Simulation summary

Compound & Symmetry & System & Method & Remark & Result & measured \\
\hline
Au2O4Sr3 & Pnnm & - & r2SCAN & - & E_f -2.0 eV atom⁻¹ & - \\
Hf3Ir6Zn2Ga & Immm & - & OFR2 & - & density of states within about 0.4 eV of the Fermi energy 0.281 states/eV per atom & - \\
Pd5Sb3Sr & Cmcm & - & r2SCAN & - & EFG tensor eigenvalue V_zz for Sr -0.40 ×10²¹ V/m²; η_Q(Sr) 0.79; magnitude of C_Q(Sr) 2.93 MHz; highest-frequency Sr NQR line 0.463 MHz & - \\
WNi9Sn2 & P4/mmm & - & r2SCAN & - & free-carrier plasma energy without interband screening 2.53 eV; smallest principal Drude plasma energy ħω_p 2.03 eV; lowest plasmon energy 16.34 eV; plasmonic FOM (−Re ε/Im ε) at 633 nm 0.30; fraction of incident sunlight absorbed by an opaque specimen 37 %; T_vis of a 10 nm film 19 % & - \\
Cu2InF8 & C2/m & - & r2SCAN & - & E_f -2.1 eV atom⁻¹ & - \\
Ba2NiO6U & Fm-3m & - & r²SCAN+U & without LO-TO splitting & highest-frequency Γ mode without LO–TO splitting 740 cm^-1 & highest zone-centre phonon = 743 cm⁻¹ (powder, Raman) \\
In2S3 & I41/amd & In vacancy, site 8e at 0 0.25 0.2 & HSE06 & - & (+3/+1) defect level above the top of the valence band 0.92 eV; (+3/+1) defect level below the bottom of the conduction band 0.95 eV; (+1/-3) defect level above the top of the valence band 1.24 eV; (+1/-3) defect level below the bottom of the conduction band 0.63 eV & - \\
NiAs-type scandium monotelluride & - & wavelength: 633, thickness: 10 & r2SCAN & - & a* value 4; colour coordinate b* -6; metric chroma (C*) 7; solar absorption efficiency of a flat surface 58 %; T_vis (daylight, 10 nm thick film) 65 %; hyperbolic window width ΔE 0.00 eV & - \\
InGa3PSb3 & P3m1 & - & revTPSS & doubtful: it includes the strain energy of another functional's geometry & E_f -0.1 eV atom⁻¹ & - \\
C12H12N6O8 & P21/c & - & r²SCAN+rVV10 shifted to the HSE06 gap & - & refractive index extrapolated to infinite wavelength 1.78; high-frequency dielectric constant 3.18; index of refraction n for 589 nm light 1.85; double refraction at long wavelengths 0.394; 589 nm birefringence 0.477; Abbe number 13 & - \\
monoclinic indium orthoniobate & - & interstitial hydrogen & HSE06 & further charges may be stable & (+1/0) defect level above the top of the valence band 4.30 eV; (+1/0) defect level below the bottom of the conduction band 0.58 eV & - \\
SO2F2 & Fmm2 & - & r²SCAN+rVV10 & - & bulk elastic modulus 11 GPa & - \\
Ba3IrO5(011) surface & Immm & - & r2SCAN & - & workfunction 1.6 eV & - \\
Ag2Al2SSe3 & C2 & vacant silver site & DD-RSH-CAM & - & (0/-1) defect level above the top of the valence band 0.25 eV; (0/-1) defect level below the bottom of the conduction band 2.87 eV & - \\
Li2Ni5O10 & C2/m & - & r²SCAN+U & - & E_f -1.1 eV atom⁻¹ & - \\
AgAu2Cu5 & Cmmm & - & EAM (force field) & - & shear sound speed (polycrystalline) 1.376 km/s; Debye temperature derived from elastic moduli 192.7 K & - \\
GaO4RbSi & P31c & - & r2SCAN & - & electron band mass 0.47 mₑ & - \\
SnTaTe2 & P63/mmc & - & r²SCAN+rVV10 & - & n(Sn 5s) per atom summed over filled states 1.8; barycentre of the filled part of the Sn 5s band referenced to the Fermi energy -6.53 eV; n(Sn 5p) per atom summed over filled states 2.2; barycentre of the filled part of the Sn 5p band referenced to the Fermi energy -2.61 eV; n(Ta 5d) per atom summed over filled states 4.2; barycentre of the filled part of the Ta 5d band referenced to the Fermi energy -2.38 eV & - \\
B3O9RbSr4 & Ama2 & - & r²SCAN + SOC & - & energy separation of the spin-split valence bands 0.00 meV; conduction-band spin splitting 0.00 meV & - \\
AsCa2H & P4/nmm & - & r2SCAN & - & Debye temperature derived from elastic moduli 415.2 K & - \\
rhombohedral Cr2Se3 & R-3 & - & PBEsol+DMFT at 600 K with a fixed double counting, paramagnetic & - & DMFT spectral gap in the paramagnetic state 0.0 eV; largest instantaneous local magnetic moment along one axis from DMFT 3.49 μ_B; long-lived local magnetic moment (DMFT) 3.26 μ_B & - \\
LaMoP2Ru & I-4m2 & - & r2SCAN & - & E_f -1.0 eV atom⁻¹ & - \\
GaInS3 & Cmc21 & - & r²SCAN+rVV10 & - & total magnetic moment per atom 0.0 μB per atom & - \\
Au2La8Ru & C2/m & - & r2SCAN & - & modulus of rigidity (G) 10.2 GPa; modulus of elasticity in tension 27.5 GPa; Poisson's ratio σ 0.35; density 7.77 g/cm³; modulus of hydrostatic compression 24.7 GPa; universal anisotropy 4.6 & - \\
MnTaTi & I4mm & - & r2SCAN & - & modulus of rigidity (G) 80.9 GPa; modulus of elasticity in tension 212 GPa; Poisson's ratio σ 0.31; density 10.6 g/cm³; modulus of hydrostatic compression 189 GPa; universal anisotropy 0.80 & - \\
C4H10N4O2 & P21/c & - & r²SCAN+rVV10 & - & density of states effective mass for electrons 5.5 mₑ; effective density of states at the conduction band edge at 300 K 3.3e+20 cm⁻³; energy separation between the two lowest conduction bands 0.00 eV; hole eff. mass 6.7 mₑ; hole DOS mass m_dh 9.0 mₑ; effective density of states in the valence band at 300 K 6.8e+20 cm⁻³ & - \\
NaAl2O2N & P63/mmc & face: (0 0 1) & a learned potential, on slabs that it relaxed and DFT didn't & - & average surface energy of the equilibrium crystal shape from slabs relaxed with a machine-learned potential rather than DFT 1.57 J/m²; relative area of the predominant {hkl} family on the equilibrium crystal shape (ECS), from MLIP-optimized slabs without DFT reoptimization 41 %; Wulff shape flatness (MLIP-relaxed slabs, no DFT relaxation) 1; elongation of the equilibrium crystal shape from slabs relaxed with a machine-learned potential rather than DFT 1.09; Wulff particle sphericity Ψ (surface slabs relaxed by a machine-learning force field, not DFT) 0.91; {001} contribution to the surface area of the equilibrium crystal shape (ECS), from slabs optimized with an ML potential rather than DFT 25 % & - \\
hexagonal close-packed yttrium(10-11) surface & - & outermost layer Y, subsurface Y & r2SCAN & - & surface formation energy 1.0 J/m² & - \\
KBe6I13 & R-3 & (02-21) surface & r²SCAN+rVV10 & - & CO adsorption energy E_ads from the exchange-correlation functional used in this trial -0.80 eV; bond length of adsorbed CO 1.127 Å & - \\
La2Au3ZnGe4 & P-4m2 & - & r2SCAN & - & first-neighbor distance r(Au–Ge) 2.52 Å; first-neighbor distance r(Zn–Ge) 2.62 Å; first-neighbor distance r(La–Ge) 3.37 Å & - \\
BaCe2CoN4 & Cmcm & - & r2SCAN & - & total magnetic moment per atom 0.0 μB per atom & - \\
MoGeO2 & R-3m & - & SevenNet-0 (machine-learned potential) & doubtful: it relaxed to a cell whose proportions differ from the given one's by over 8% & arithmetic mean of the Voigt and Reuss shear moduli 37.43 GPa; Young's modulus (Voigt–Reuss–Hill average) 96.90 GPa; C11 59.93 GPa; C12 21.45 GPa; C13 94.30 GPa; C33 569.7 GPa & - \\